BiYK2S4 (P2/m, #10) (+2.25% strain along [100], no Poisson relaxation) was studied in DFT (r2SCAN), where its elastic strain energy equals 3.802 meV/atom and its uniaxial stress (+ tensile, − compressive) equals 2.002 GPa.

alpha-germanium(II) selenide (pressurized to 2 GPa) was studied in rev-vdW-DF2, where its B_0 equals 41 GPa. When GeSe (Pnma) at ambient pressure is measured, the bulk modulus is 37.9 GPa.

Within DFT (r2SCAN), ferroelectric lithium metaniobate (remark: signs depend on the cell's orientation) is found to have a Pockels coefficient r33 of 26.2 pm/V, a Pockels coefficient r51 of 16.8 pm/V, a Pockels coefficient r13 of 9.07 pm/V and a Pockels coefficient r22 of 5.20 pm/V.

Within r2SCAN+U, MnBi3O6 (Cmc21, #36) is found to have a local magnetic moment on Mn of 3.28 μ_B.

Co3Fe2Ca2C4 (Fmmm, #69) was studied in DFT (r2SCAN), where its electron occupation of the 3d subshell per iron atom equals 6.8, its centroid of the occupied Fe 3d PDOS (E_F = 0) equals -2.76 eV, its electron occupation of the 3d subshell per cobalt atom equals 7.8, its centroid of the occupied Co 3d PDOS (E_F = 0) equals -2.29 eV, its electron occupation of the 2p subshell per carbon atom equals 3.5 and its centroid of the occupied C 2p PDOS (E_F = 0) equals -5.04 eV.

Within DFT-PBEsol, ordered Ag2LiIn0.5Ga0.5 (P4/mmm, #123) is found to have a ΔH_f of -0.24 eV/atom.

Within DFT (r2SCAN), RbLiCdO2 (C2/m) is found to have an electron effective mass of 0.39 m₀.

Within DFT (r2SCAN), ZnCuPt2Hf2 (Ibam, #72) is found to have a volume-normalized absorption cross section of a small nanosphere in water (400–700 nm) of 14 μm²/μm³ and a volume-normalized absorption cross section of a small nanosphere in water (700–1350 nm) of 4.8 μm²/μm³.

Ta2NiRh (P4mm) was studied in DFT (r2SCAN), where its imaginary part of the interband dielectric function at 3 eV equals 19 and its imaginary part of the interband dielectric function at 5 eV equals 12.

CuPtYCa (F-43m, #216) was studied in DFT (r2SCAN), where its L* value equals 72, its redness (a*) equals 4, its b* value equals 11 and its CIE 1976 a,b chroma equals 12.

Al2Zn3Te6 (C2, #5) was studied in HSEsol, where its optical dielectric constant equals 7.36, its min ω_opt(Γ) equals 53 1/cm and its maximum zone-center phonon frequency with LO-TO splitting equals 360 1/cm.

Within DFT (r2SCAN), CoFeP2 (Pmc21, #26) is found to have a ΔH_f of -0.48 eV/atom.

Within MACE-MPA-0 (machine-learned potential), the vanadium tetraphosphide (001) surface (C2/m, #12) (14.6 Å slab) is found to have a surface energy σ of 1.37 J m-2.

Pd4Co5 (I4/mmm, #139) was studied in PBEsol+DMFT, where its long-time d-shell moment in the paramagnet (maximum over sites) equals 1.728 μ_B and its instantaneous d-shell moment (maximum over sites) equals 1.927 μ_B.

Within DFT (r2SCAN), the (010) surface of Ta3Mo (Immm) is found to have a surface energy σ of 2.73 J m-2.

Within r2SCAN + spin-orbit coupling, La2BaS4 (Cmcm, #63) is found to have a hole-band spin splitting of 0.00 meV, a VB spin-splitting coefficient α of 0.00 eV Å, a spin splitting Δ_CB of 0.00 meV and a conduction-band spin-splitting coefficient α of 0.00 eV Å.